compound, space group, system, method, remark, result, experimental value
Ga2As2HBr, "P3m1, trigonal", -, "r2SCAN with independent particles and HSE06's gap, where absorption reaches 1 per μm", -, optical absorption edge taken at α = 1 μm⁻¹ 2.04 eV, -
Ca5GeSe6, "C2/m, monoclinic", valence-band holes, r2SCAN + SOC, -, "Seebeck coefficient (1e+18 cm⁻³ doping, 300 K) 655 μV K⁻¹; Seebeck coefficient (1e+19 cm⁻³ doping, 300 K) 457 μV K⁻¹; Seebeck coefficient (1e+20 cm⁻³ doping, 300 K) 265 μV K⁻¹; Seebeck coefficient (1e+21 cm⁻³ doping, 300 K) 106 μV K⁻¹", -
Pt2PdMgO6, "Cmmm, orthorhombic", "oxygen vacancy, site 8p at 0.21 0.37 0", r2SCAN with HSE06 band edges, further charges may be stable, "E_ZPL (hole capture, initial charge -1) 1.35 eV; E_rel (h⁺ capture at q = -1) 0.20 eV; mean phonon energy ħω for hole capture at q = -1 43 meV; lower-bound Huang-Rhys factor for capture of a hole by the defect with charge -1 4.7; classical NMP hole-capture barrier (initial charge state -1) 1.64 eV; peak emission energy E_em for hole capture at charge -1 (if radiative) 1.15 eV", -
BiLaSc2O6, "Cc, monoclinic", -, PBEsol, -, v_t (polycrystal) 3.092 km/s; θ_D from elastic constants 431.1 K, -
Na3Br2Cl, "Cmcm, orthorhombic", -, LDA, doubtful: it includes the strain energy of another functional's geometry, enthalpy of formation -1.83 eV/atom, -
V2O5, P21/c, -, r2SCAN+U, without LO-TO splitting, highest phonon wavenumber at q = 0 (without LO–TO splitting) 1080 cm^-1, "V2O5 (layered V2O5 (PDF 41-1426), Pmmn): highest zone-centre phonon = 996 cm⁻¹ (powder, operando Raman spectroscopy)"
FeSc2Si2, "C2/m, monoclinic", -, r²SCAN, -, mean atoms-in-molecules (AIM) basin volume for Sc 11.4 Å³; mean atoms-in-molecules (AIM) basin volume for Fe 15.7 Å³; mean atoms-in-molecules (AIM) basin volume for Si 21.8 Å³, -
GaIr2Mg, "P4/mmm, tetragonal", -, r²SCAN, -, calculated fundamental gap including spin–orbit effects 0.00 eV, -
Nb2CaKO6F, "Imma, orthorhombic", -, HSE06, -, calculated smallest valence-to-conduction band separation at the same k-point 4.76 eV; calculated fundamental gap including spin–orbit effects 4.40 eV, -
In5PAs4, "I-4m2, tetragonal", +1.2% biaxial strain in the (001) plane, SevenNet-l3i5+D3(BJ) (machine-learned potential), -, ΔE vs. the undeformed cell 1.773 meV per atom; half-trace of the in-plane stress tensor (compression negative) 0.843 GPa, -
C24H28F10N2O6, "P-1, triclinic", -, r2SCAN+rVV10, -, conduction-band effective mass at 6° to the b direction 1.4 mₑ; conduction-band effective mass at 29° from [110] 1.5 mₑ; electron effective mass at 6° from the normal to the ab plane 10 mₑ, -
Ho2Na2B2TeO10, "P21/c, monoclinic", -, r²SCAN, -, elastic stiffness C46 3.0 GPa, -
AuY2O2, "I4/mmm, tetragonal", -, r²SCAN, -, Y 4d orbital occupancy per atom 1.4; centre of gravity of the occupied Y 4d states with respect to the Fermi energy -4.62 eV; Au 5d orbital occupancy per atom 9.7; centre of gravity of the occupied Au 5d states with respect to the Fermi energy -4.38 eV; O 2p orbital occupancy per atom 4.9; centre of gravity of the occupied O 2p states with respect to the Fermi energy -4.95 eV, -
In5AsSb4, "R-3m, rhombohedral", -, r²SCAN, -, cell parameter a 4.222 Å; c 52.79 Å; density ρ 6.946 g cm⁻³; mean nearest-neighbor separation 2.977 Å; shortest bond length from Sb to its first coordination sphere 3.005 Å; maximum first-shell bond length around antimony 3.075 Å, -
Gd2GeO5, Pnma, "(001) surface, ending in O over Gd", r²SCAN, -, atom-projected moment m of the Gd atoms closest to the surface 6.80 μ_B, -
TiAsO4F, "C2/c, monoclinic", valence-band holes, r2SCAN + SOC, -, "Seebeck coefficient (1e+18 cm⁻³ doping, 600 K) 754 μV K⁻¹; Seebeck coefficient (1e+19 cm⁻³ doping, 600 K) 556 μV K⁻¹; Seebeck coefficient (1e+20 cm⁻³ doping, 600 K) 360 μV K⁻¹; Seebeck coefficient (1e+21 cm⁻³ doping, 600 K) 179 μV K⁻¹", -
ZrAs2O5, "Pbcn, orthorhombic", -, r2SCAN+rVV10, -, net magnetization 0.00 μB/atom, -
CuAg9, "P4/m, tetragonal", "+3% biaxial strain in the (100) plane, other dimensions held", N12, -, average DOS within approximately ±0.2 eV of the Fermi level 0.290 states/eV per atom, -
RuMo2B2, "Pnnm, orthorhombic", "B 1s core-level photoemission, reference: ZrB2, in space group 191", r²SCAN, -, XPS binding energy referenced to E_F 188.24 eV; core-level ΔE_b 0.34 eV; initial-state contribution to the core-level shift 0.52 eV; core-level shift due to final-state effects -0.18 eV, -
FrGdMnSe3, Cmcm, -, r²SCAN, -, Θ_CW -149 K, -
C3H6N2O4, "P21/c, monoclinic", -, r2SCAN+rVV10, -, band gap pressure coefficient -80.2 meV/GPa; calculated band gap volume deformation potential 1.15 eV; calculated slope of the minimum direct gap vs. ln(V/V_0) 1.10 eV; bulk modulus 14.3 GPa, -
(001)-oriented BiHf2 surface, "C2/m, monoclinic", -, r²SCAN, "on (001), with the saddle 0.12 eV below the gas", r2SCAN NH3(g) dissociative chemisorption barrier 0.00 eV, -
Rh6VNb, "P4/mmm, tetragonal", -, r²SCAN, -, mean atoms-in-molecules (AIM) basin volume for Nb 11.8 Å³; mean atoms-in-molecules (AIM) basin volume for V 9.2 Å³; mean atoms-in-molecules (AIM) basin volume for Rh 15.1 Å³, -
(211)-oriented MgCu2O4 surface, "I41/a, tetragonal", "terminated by O over O and MgO and, on the other side, terminated by Cu over O", r²SCAN, -, average surface energy of the two slab faces 1.27 J/m²; mean tensile surface stress averaged over in-plane directions 2.1 N/m, -
Cmcm TiSi2(001) on P42/m PdS(110), -, -, r2SCAN+rVV10 with HSE06 band edges, this method failed a lab check: a barrier's change between two metals on one substrate, barrier height Φ_Bn -0.103 eV; barrier height Φ_Bp 0.985 eV, -
(N2H5)(N5), P21/c, -, r2SCAN+rVV10, -, conduction-band effective mass at 17° from [10−1] 2.1 mₑ; electron m* (∥ b) 2.1 mₑ; conduction-band effective mass at 6° from [101] 4.8 mₑ, -
strontium thiogallate, "Fddd, orthorhombic", -, AM05, -, atomic volume 23.4 A^3/atom, -
ytterbium(II) fluoride, "P42/mnm, tetragonal", -, r²SCAN, -, total m_s (with SOC) 0.06 μB per formula unit, -
K3MoOS4H, "Pmn21, orthorhombic", -, r2SCAN+rVV10, -, bulk modulus divided by modulus of rigidity 1.76; longitudinal sound velocity 3.92 km/s; transverse sound velocity 2.23 km/s; average acoustic velocity 2.48 km/s; Debye temperature 255 K; amorphous limit of the lattice thermal conductivity 0.56 W/mK, -
(110)-oriented SnLi2K2Te4 surface, "Fmm2, orthorhombic", 8.6 Å film, PBEsol, -, surface EA 4.11 eV, -
TaAl2NaN4, "P-3m1, trigonal", -, r2SCAN+rVV10, -, density ρ 5.75 g cm⁻³; decomposition energy (negative if stable) 122 meV per atom; cohesive energy per atom 5.82 eV/atom, -
C16H14N2S3, "P-1, triclinic", -, r2SCAN+rVV10, -, hull distance 214 meV per atom; cohesive energy per atom 4.96 eV/atom; density ρ 1.49 g cm⁻³, -